First-principles data

Compound	Space group	measured	Functional	Remark	Result
CoFe₅O₈	P2/c, No. 13	-	r2SCAN+U	-	max. atomic moment 3.96 μB; spontaneous magnetization 0.55 T; E(lowest non-FM order) − E(FM) -204 meV per magnetic atom
Cu(OH)F	Pc, No. 7	-	DFT-r2SCAN	-	max. atomic moment 0.68 μB; spontaneous magnetization 0.00 T; E(lowest non-FM order) − E(FM) -31 meV per magnetic atom
ThMn₂B₂	I4/mmm, No. 139	-	DFT-r2SCAN	the magnetic order is undecided	max. atomic moment 1.94 μB; spontaneous magnetization 0.65 T; abs(P(E_F)) 42 %; E(lowest non-FM order) − E(FM) 4.9 meV per magnetic atom
Y₂MgRuCl	P4/nmm, No. 129	-	r2SCAN+rVV10	the magnetic order is undecided	max. atomic moment 0.08 μB; spontaneous magnetization 0.02 T; abs(P(E_F)) 8 %; E(lowest non-FM order) − E(FM) 3.1 meV per magnetic atom
Zr2CoH5	I4/m	-	DFT-r2SCAN	-	max. atomic moment 1.13 μB; spontaneous magnetization 0.23 T; abs(P(E_F)) 20 %; E(lowest non-FM order) − E(FM) 25 meV per magnetic atom
KF2	P4/mmm	-	DFT-PBE	-	max. atomic moment 0.37 μB; spontaneous magnetization 0.00 T
V₂FeB₄	Immm, No. 71	-	DFT-PBE	-	max. atomic moment 1.36 μB; spontaneous magnetization 0.00 T; abs(P(E_F)) 0.0 %; E(lowest non-FM order) − E(FM) -42 meV per magnetic atom
BaGd₂CoO₅	Immm, No. 71	-	r2SCAN+U	-	max. atomic moment 6.85 μB; spontaneous magnetization 0.00 T; E(lowest non-FM order) − E(FM) -21 meV per magnetic atom
GdZnGa	P63mc	-	DFT-r2SCAN	-	max. atomic moment 7.14 μB; spontaneous magnetization 0.00 T; abs(P(E_F)) 0.0 %; E(lowest non-FM order) − E(FM) -17 meV per magnetic atom
GdNi	Pm3̄m, No. 221	GdNi (Cmcm): saturation moment per atom 3.7 μB (bulk magnetization)	DFT-PBE	-	max. atomic moment 6.97 μB; spontaneous magnetization 0.00 T; abs(P(E_F)) 0.0 %; E(lowest non-FM order) − E(FM) -4 meV per magnetic atom
YMn₃B₂	P6/mmm, No. 191	-	DFT-r2SCAN	-	max. atomic moment 2.39 μB; spontaneous magnetization 1.07 T; abs(P(E_F)) 53 %; E(lowest non-FM order) − E(FM) 44.5 meV per magnetic atom
Na₂AgF₆	P2₁/c, No. 14	-	r2SCAN+rVV10	the magnetic order is undecided	max. atomic moment 0.39 μB; spontaneous magnetization 0.09 T; E(lowest non-FM order) − E(FM) 0.0 meV per magnetic atom
GdGaAl	P6̄m2, No. 187	-	DFT-r2SCAN	-	max. atomic moment 7.20 μB; spontaneous magnetization 0.00 T; abs(P(E_F)) 0.0 %; E(lowest non-FM order) − E(FM) -13.5 meV per magnetic atom
CuAl2-type FeGe₂	-	ordered moment 1.2 μB (for Fe)	DFT-PBEsol	-	max. atomic moment 1.28 μB; spontaneous magnetization 0.00 T; abs(P(E_F)) 0.0 %; E(lowest non-FM order) − E(FM) -23 meV per magnetic atom
U₃Ir	C2, No. 5	-	DFT-r2SCAN	the magnetic order is undecided	max. atomic moment 1.74 μB; spontaneous magnetization 0.00 T; abs(P(E_F)) 0.0 %; E(lowest non-FM order) − E(FM) 0.0 meV per magnetic atom
BeFe₂O₄	Fd3̄m, No. 227	-	DFT-r2SCAN	-	max. atomic moment 3.88 μB; spontaneous magnetization 0.00 T; E(lowest non-FM order) − E(FM) -15 meV per magnetic atom
Rb2CrCl5	P4/mmm	-	r2SCAN+U	-	max. atomic moment 2.74 μB; spontaneous magnetization 0.00 T; E(lowest non-FM order) − E(FM) -14 meV per magnetic atom
Ni₃Fe₂Te₂O₁₂	R3, No. 146	-	DFT-r2SCAN	-	max. atomic moment 3.91 μB; E(lowest non-FM order) − E(FM) -64 meV per magnetic atom
Cr₅Ga	C2/m, No. 12	-	r2SCAN+rVV10	-	max. atomic moment 2.46 μB; spontaneous magnetization 0.00 T; E(lowest non-FM order) − E(FM) -290 meV per magnetic atom
Ba₃Ag₂	Cmmm, No. 65	-	DFT-r2SCAN	-	max. atomic moment 0.13 μB; spontaneous magnetization 0.05 T; abs(P(E_F)) 6 %; E(lowest non-FM order) − E(FM) 34 meV per magnetic atom
CsCoO₂	I4₁/amd, No. 141	CsCoO2 (Cmce): ordered moment 2.628 μB (for Co, 300 K, neutron powder diffraction)	r2SCAN+U	-	max. atomic moment 2.70 μB; spontaneous magnetization 0.00 T; E(lowest non-FM order) − E(FM) -381 meV per magnetic atom
SrRuOF4	C2/c	-	DFT-r2SCAN	-	max. atomic moment 0.78 μB; spontaneous magnetization 0.00 T; E(lowest non-FM order) − E(FM) -135 meV per magnetic atom
Fe₄N₃	Pm3̄m, No. 221	-	DFT-r2SCAN	-	max. atomic moment 3.08 μB; spontaneous magnetization 2.22 T; abs(P(E_F)) 30 %; E(lowest non-FM order) − E(FM) 7.3 meV per magnetic atom
Rb₃Mn₅O₁₂	P1̄, No. 2	-	DFT-r2SCAN	the magnetic order is undecided	max. atomic moment 2.42 μB; spontaneous magnetization 0.34 T; abs(P(E_F)) 100 %; E(lowest non-FM order) − E(FM) -14 meV per magnetic atom
Li₃FePtO₅	P2₁/m, No. 11	-	r2SCAN+U	-	max. atomic moment 3.86 μB; spontaneous magnetization 0.00 T; E(lowest non-FM order) − E(FM) -46 meV per magnetic atom
CsMnHfAsS₂	Cmcm, No. 63	-	DFT-r2SCAN	-	max. atomic moment 3.71 μB; spontaneous magnetization 0.00 T; E(lowest non-FM order) − E(FM) -178 meV per magnetic atom
SrMn₂O₄	I4₁/a, No. 88	-	DFT-r2SCAN	-	max. atomic moment 3.09 μB; spontaneous magnetization 0.00 T; E(lowest non-FM order) − E(FM) -68 meV per magnetic atom
Rb2Co3F12	P-1	-	r2SCAN+U	the magnetic order is undecided	max. atomic moment 3.03 μB; spontaneous magnetization 0.00 T; E(lowest non-FM order) − E(FM) -5 meV per magnetic atom
GdPd₂Pb	Fm3̄m, No. 225	-	DFT-r2SCAN	-	max. atomic moment 7.07 μB; spontaneous magnetization 0.00 T; abs(P(E_F)) 0.0 %; E(lowest non-FM order) − E(FM) -3.4 meV per magnetic atom
double perovskite Ca₂CrReO₆	-	-	r2SCAN+rVV10	-	max. atomic moment 2.22 μB; spontaneous magnetization 0.11 T; abs(P(E_F)) 100 %; E(lowest non-FM order) − E(FM) -113 meV per magnetic atom
tetragonal Sr₂CoOsO₆	-	-	DFT-r2SCAN	-	max. atomic moment 2.73 μB; spontaneous magnetization 0.00 T; abs(P(E_F)) 0.0 %
NaMnWCl₆	R3, No. 146	-	r2SCAN+U	-	max. atomic moment 4.47 μB; spontaneous magnetization 0.11 T; E(lowest non-FM order) − E(FM) -34 meV per magnetic atom